Calculated properties

| formula | symmetry | system | method | result | expt. |
|---|---|---|---|---|---|
| MgZn2-type Ru₂Sc | - | - | PBEsol with the coupling to phonons | Sommerfeld constant γ 13.82 mJ/(mol K²) | - |
| In₂Sc₂YN₅ | R3m, #160 | +1.5% equibiaxial strain in (0001) | WC | calculated minimum direct band gap 1.835 eV | - |
| rocksalt ScSb | - | - | PBEsol | volume 24.4 A^3/atom | volume = 25.14 Å³/atom (diffraction) |
| NbSeBr | P-1 | no spin | r²SCAN | density 5.46 g/cc; atomisation energy per atom 4.50 eV atom⁻¹ | - |